According to HSEsol, Zn2PtBaGe [I4mm, #107] has a computed band gap of 0.0 eV. According to r2SCAN+U, PuCrSr2O6 [P-1, #2] has a quadrupole coupling size (Cr) of 1.38 MHz and a highest NQR line (Cr) of 0.726 MHz. According to r2SCAN+rVV10, BeCdTe2 [I-42d, #122] (T = 600 K) has a lattice thermal conductivity (a) of 3.0 W/(m K), a lattice thermal conductivity (b) of 3.0 W/(m K) and a lattice thermal conductivity (c) of 2.6 W/(m K). At the SevenNet-l3i5 (machine-learned potential) level, PbGe2Si2 [R3m, #160] (remark: without LO-TO splitting) shows a highest zone-center phonon of 355 cm-1. According to r²SCAN, Ni2YB2C [I4/mmm, #139] has a plasma energy of 4.8 eV, a root mean square Fermi speed of 0.38 ×10⁶ m/s, a states of both spins at Fermi level of 0.64 per eV per atom, an electron phonon coupling lambda of 0.75, a transport electron phonon coupling of 0.88 and a phonon energy below which half of the transport coupling lies of 22 meV. In the lab, it shows a plasma energy of 4.25 eV (by reflectance and electron energy loss). At the HSE level, a P dopant on a Se site in ZnBe3S3Se [R3m, #160] (1 of 4 replaced) shows a computed widest gap near the Fermi level of 1.773 eV and a computed gap between filled and empty levels of 0.000 eV. According to r²SCAN, KHf4C2N4F13 [P-421m, #113] has a density of 5.41 g/cm³, an energy above competing phases of 56 meV/atom and a cohesive energy of 5.97 eV/atom. According to r2SCAN+rVV10, V4HgTe8 [F-43m, #216] has an electrons per atom (filled shells, Hg 5d) of 9.9, a band centre from the Fermi level (filled shells, Hg 5d) of -7.54 eV, an electrons per atom (filled shells, V 3d) of 3.9, a band centre from the Fermi level (filled shells, V 3d) of -1.96 eV, an electrons per atom (filled shells, Te 5s) of 1.8 and a band centre from the Fermi level (filled shells, Te 5s) of -11.48 eV. According to r²SCAN, CoNiPt4 [P4/mmm] has a reflectance (450 nm) of 65 %, a reflectance (550 nm) of 69 %, a reflectance (633 nm) of 71 % and a reflectance (650 nm) of 71 %. According to DFT-LDA, a 2D sheet of V3NbTe8 [R-3m, #166] (1-layer) has a magnetic moment of 0.3 μB/atom. According to HSE06+SOC, Al0.4375Ga0.5625N/Al0.875Ga0.125N on GaN(0001) has an electron barrier from the first layer into the second of 0.606 eV, a computed first layer's gap of 4.003 eV and a computed second layer's gap of 4.799 eV. According to r²SCAN, B-V2O5 [C2/c] has a specific heat at 300 K of 0.686 J/(g K). According to r2SCAN+rVV10 with HSE06 band edges, Se on the Cd site in Cd3Se2S [Cc, #9] (at (0.0, 0.24, 0.51) on Wyckoff site 4a, growth optimized to form this defect) (remark: further charges may be stable) has a formation energy with Fermi level at valence band top (charge +2) of 0.88 eV, a formation energy with Fermi level at valence band top (charge +1) of 1.05 eV and a formation energy with Fermi level at valence band top (charge 0) of 1.64 eV. At the r²SCAN level, Zn5Nb4 [I4/mmm, #139] shows a nearest neighbours (Zn–Zn) of 2.72 Å and a nearest neighbours (Nb–Zn) of 2.74 Å. At the r2SCAN+rVV10 level, Ba4PI3 [Cmmm, #65] shows an electrons per atom (filled shells, Ba 5p) of 6.0, a band centre from the Fermi level (filled shells, Ba 5p) of -14.81 eV, an electrons per atom (filled shells, P 3p) of 4.9, a band centre from the Fermi level (filled shells, P 3p) of -2.24 eV, an electrons per atom (filled shells, I 5p) of 5.7 and a band centre from the Fermi level (filled shells, I 5p) of -5.52 eV. At the r²SCAN level, Bi2Ag2O2SeS [P4mm, #99] shows a gap slope with pressure of 14.7 meV/GPa, a computed gap slope with log volume of -1.20 eV, a computed least direct gap slope with log volume of -3.86 eV and a hydrostatic bulk modulus of 81.6 GPa.